Calculated properties

Compound  Symmetry  System  Theory  Cell volume per atom [Å3/atom]  expt.
double perovskite Sr₂CdWO₆  P2₁/c  -  r²SCAN  13.7  -
V₂GaN  P6₃/mmc  -  r²SCAN  11.7  -
Ge₂C  I4₁/amd  -  GFN1-xTB (tight binding)  16.5  -
KZnAs  P4/nmm  -  DFT-LDA  22.6  KZnAs (P63/mmc): volume = 26.43 Å³/atom (diffraction)
C₁₈H₄Cl₄As₄S₄  P1̄  at 0.5 GPa  r2SCAN+D3(BJ)-ATM  15.5  -
Rb3Tl3ZnCl8  R-3m  -  r2SCAN+rVV10  33.8  -
TlLuTe₂  R3̄m  -  r²SCAN  33.8  -
TaRhCu  I4mm  -  PET-OMAD-S (machine-learned potential)  14.2  -
BiSeO4  P-1  -  HSE06+D3  14.9  -
ordered In₀.₅Ga₀.₅Pb  P4/nmm  -  r²SCAN  27.4  -
bismuth indate  R3c  -  DFT-LDA  14.2  BiInO3 (Pna21): volume = 13.99 Å³/atom (diffraction)
Ba₄Y₂Cu₆NiO₁₅  Cm  -  r2SCAN+U  13.3  -
Sn₂Ta₃SbO₁₂  P1  -  GGA-PBEsol  12.9  -
Sc4IrGa3  Pmm2  -  r²SCAN  19.1  -
Y2ScInO  P4/mmm  -  mBEEF  20.6  -
Nb₃CN₂  Immm  -  r²SCAN  11.0  -